{"formula": "B2 C1 Cr3 W3", "sg": "P-62m, #189", "xc": "DFT (PBE)", "calculated density [g/cc]": 12.85, "E_coh [eV per atom]": 6.68, "density of states at the Fermi energy [per eV per atom]": 0.25}
{"formula": "Be4 Cr3 O13", "sg": "P-4, #81", "xc": "r2SCAN meta-GGA", "calculated density [g/cc]": 2.07, "energy above the convex hull of competing phases [meV atom⁻¹]": 74, "E_coh [eV per atom]": 5.26}
{"formula": "Bi1 Fe1 S1", "sg": "P2₁/c, #14", "xc": "r2SCAN meta-GGA", "E_form [eV per atom]": -0.13}
{"formula": "half-Heusler ScNiSb", "sg": "F-43m, #216", "case": "at a pressure of 7.5 GPa", "xc": "HSE06 hybrid DFT", "calculated minimum direct band gap [eV]": 1.740}
{"formula": "ordered Ga₀.₂Al₀.₈Sb", "sg": "Cm, #8", "case": "antimony-site tellurium (next to 4 Al), 1 in every 15 substituted", "xc": "SevenNet-0+D3(BJ) (machine-learned potential)", "substitution energy [eV]": -0.27}
{"formula": "Br1 Li1 O4", "case": "bromine-site chlorine in a sheet, 1 in every 4 substituted", "xc": "DFT (PBE)", "CBM depth below vacuum [eV]": 4.65}
{"formula": "ordered Ge₀.₇Sn₀.₂Si₀.₁", "sg": "Imm2, #44", "xc": "DFT (PBEsol)", "average distance between Sn and its 4 nearest neighbours [Å]": 2.609}
{"formula": "B1 C2 V3", "sg": "P-3m1, #164", "xc": "r2SCAN meta-GGA", "net magnetic moment μ [μB/atom]": 0.00}
{"formula": "Br1 H3 Li1 N1", "sg": "Pmn2₁, #31", "xc": "r²SCAN+rVV10", "exfoliation energy normalised by in-plane area [meV/Å^2]": 20.9}
{"formula": "rocksalt ZnO", "case": "at a pressure of 12 GPa", "xc": "DFT-LDA", "B_0 [GPa]": 262, "measured": "ZnO (Fm-3m): bulk modulus = 202.5 GPa (powder, 300 K, high-pressure X-ray diffraction)"}
{"formula": "Eu4 F4 Se3", "sg": "Amm2, #38", "xc": "r2SCAN meta-GGA", "remark": "the magnetic order is undecided", "net magnetic moment μ [μB/atom]": 0.00}
{"formula": "O6 Sr2 Te1 Ti1", "sg": "R3, #146", "xc": "r²SCAN with independent particles and HSE06's gap, where absorption reaches 1 per μm", "remark": "by direct transitions alone, 0.45 eV above the indirect gap", "photon energy at α = 1 × 10⁴ cm⁻¹ [eV]": 4.16}
{"formula": "N1 Sc1 Ti2", "sg": "P6₃/mmc, #194", "xc": "DFT (PBEsol)", "E_form [eV per atom]": -0.97}
{"formula": "scheelite-type CaMoO₄", "xc": "DFT (PBEsol)", "remark": "doubtful", "directionally averaged hole effective mass (harmonic mean) [m₀]": 2.088}
{"formula": "Ni3Si", "sg": "Pm-3m", "case": "at 3 GPa", "xc": "r2SCAN meta-GGA", "remark": "doubtful", "density of states within about 0.2 eV of the Fermi energy [states/eV per atom]": 0.462}
{"formula": "NiMnWO6", "sg": "P42nm", "xc": "r²SCAN+U", "volume per atom [Å^3/atom]": 10.2}
{"formula": "Bi4 Cu1 Pt4", "sg": "P-6m2, #187", "xc": "r²SCAN+rVV10, for the best-conducting or the mean polarisation", "first plasmon energy E_p (best-conducting or mean polarisation) [eV]": 13.36}
{"formula": "famatinite (Cu₃SbS₄)", "xc": "DFT (PBEsol)", "remark": "doubtful", "electron-phonon resistivity at 300 K [μΩ·cm]": 77.4}
{"formula": "N4 Nb1 Ti3", "sg": "Pm-3m, #221", "xc": "DFT (PBEsol)", "lowest zone-centre optic mode frequency (negative when imaginary) [cm⁻¹]": 197.7, "dimensionless electron–phonon coupling λ_el-ph": 0.998, "mean free path of electrons at 300 K [nm]": 2.854}
{"formula": "ordered InI₀.₅Br₀.₅", "sg": "Pmmn, #59", "xc": "r²SCAN+rVV10", "calculated density [g/cc]": 5.40, "energy above the convex hull of competing phases [meV atom⁻¹]": 6, "E_coh [eV per atom]": 2.68}
{"formula": "Ce1 Cl2 F6", "sg": "C2, #5", "xc": "r²SCAN+rVV10", "volume per atom [Å^3/atom]": 18.1}
{"formula": "Sn1 Y2 Zn3", "sg": "P3m1, #156", "xc": "r2SCAN meta-GGA", "volume per atom [Å^3/atom]": 21.4}
{"formula": "Ag1 Sr1", "sg": "P4/mmm, #123", "xc": "DFT (PBE)", "density of states within about 0.4 eV of the Fermi energy [states/eV per atom]": 0.704}
{"formula": "Al2 As1 Ga1 Sb2", "sg": "Cm, #8", "xc": "DFT (PBEsol)", "lowest zone-centre optic mode frequency (negative when imaginary) [cm⁻¹]": 59.18, "direction-averaged lattice contribution to the thermal conductivity at 300 K [W/(m·K)]": 24.07, "mean phonon thermal conductivity κ_ph at 300 K, excluding phonon-isotope scattering [W/(m·K)]": 24.45}